## BePO3F (space group P31c)
HSE06 hybrid DFT results
calculated band gap: 7.8 eV

## MgZnHgTe<sub>3</sub> (space group Imm2, orthorhombic), (100)-oriented surface, 4.5 Å thick layer
PET-OMAD-S (machine-learned potential) results
surface energy: 0.2 J/m2

## TiTaN<sub>2</sub> (space group P-3m1, trigonal)
DFT (PBEsol) results
energy of formation: -1.4 eV/atom

## Zr<sub>3</sub>Fe<sub>4</sub>Sb<sub>2</sub> (space group P-62m, hexagonal)
DFT (PBEsol) results
volume: 16 Å³/atom

## RbI (space group Pm-3m, cubic), keeping the CsI lattice
DFT-LDA results
calculated smallest direct gap: 3.371 eV
measured: unstrained RbI (rocksalt, Fm-3m): band gap = 6.1 eV

## ordered WTe0.5Se0.5S (space group Pmn21)
r2SCAN+D4 results
energy of formation: -0.6 eV/atom

## leiteite ZnAs<sub>2</sub>O<sub>4</sub>
r2SCAN meta-GGA results
density: 4.53 g/cm³
energy above competing phases: -7 meV/atom
cohesive energy: 4.06 eV/atom
measured: density = 4.62 g/cm³ (leiteite, single crystal)

## K<sub>2</sub>TeI<sub>6</sub> (space group Fm-3m, cubic)
HSE06 hybrid DFT results
calculated band gap: 1.7 eV
measured: K2TeI6 (P21/c): optical gap = 1.38 eV (optical)

## MnSeO<sub>4</sub> (space group Cmcm, orthorhombic)
r2SCAN meta-GGA results
largest altermagnetic splitting: 0.04 eV
mean altermagnetic splitting: 0.011 eV
lead of the best altermagnetic order over the best other: 4.1 meV per magnetic atom

## BiSbSeTe<sub>2</sub>, free-standing 2D crystal, +0.5% in-plane biaxial strain
DFT (PBEsol) results
lowest optical phonon at the zone centre (negative if imaginary): 43.84 cm⁻¹

## fluorite-type LuH2 (space group Fm-3m)
DFT (PBE) results
density of states within about 0.2 eV of the Fermi level: 0.194 states/eV per atom
mean Fermi velocity: 7.176 10⁵ m/s

## Sr2ZrTiO6 (space group P4/mmm)
DFT (PBE) results
remark: doubtful
hole mass (harmonic mean over directions): 1.325 m_e

## Tl<sub>2</sub>MnO<sub>4</sub> (space group C2/m, monoclinic), double counting: following, kelvin: 600
PBEsol+DMFT at 600 K with no U on the anions results
magnetic ions' share of the states at the poorer edge of the gap by DMFT, taken as 0 if there is no gap or a wide band sets it: 0.0 %

## NiAs-type ScTe, ε_[0001] = +2.4%, uniaxial
r2SCAN meta-GGA results
lowest optical phonon at the zone centre (negative if imaginary): 117.1 cm⁻¹

## ZnMn4O5 (space group I-4), start: HSE06
G0W0 from HSE06 results
band gap by G0W0 from HSE06: 2.44 eV
least direct gap within one spin by G0W0 from HSE06: 2.50 eV
splitting of the conduction edge between the spins by G0W0 from HSE06: 0.00 eV
splitting of the valence edge between the spins by G0W0 from HSE06: 0.00 eV

## Zr<sub>2</sub>Ni (space group I4/mcm, tetragonal), ε_[100] = -1.2%, uniaxial
DFT-LDA results
density of states within about 0.2 eV of the Fermi level: 1.015 states/eV per atom